Calculated properties

monoclinic RbCoMoCl₆ (C2) was studied in r²SCAN+U+rVV10, where its atomic volume equals 28.3 Å³/atom. Experimentally, Na5Cr(PO4)2F2 (P3) has a volume of 11.96 Å³/atom (diffraction). trigonal Na₅Cr(PO₄)₂F₂ (P-3) was studied in r²SCAN+U, where its atomic volume equals 11.9 Å³/atom. Within hybrid DFT (HSE06), In2SnO5 (Cmcm) is found to have an atomic volume of 14.1 Å³/atom. Within PET-OMat-S+D3(BJ) (machine-learned potential), tetragonal Sr₄Sb₂O (I4mm) ((001) biaxial strain, ε = -1.2%) is found to have an atomic volume of 29.6 Å³/atom. Measurements on CuAlCl4 (Pna21) find a volume of 25.06 Å³/atom (293 K, diffraction). CuAlCl4 (C2) was studied in r²SCAN+D3(BJ), where its atomic volume equals 23.5 Å³/atom. tetragonal CdHg₃Te₄ (I-42m) was studied in DFT (LDA), where its atomic volume equals 33.0 Å³/atom. Measurements on unstrained VO2 (Pnma) find a volume of 11.21 Å³/atom (diffraction). Within DFT (PBEsol), paramontroseite VO2 (Pnma) (+1% biaxial strain in the (001) plane) is found to have an atomic volume of 10.5 Å³/atom. Y4AgCd (P4/mmm) was studied in DFT (PBEsol), where its atomic volume equals 26.7 Å³/atom.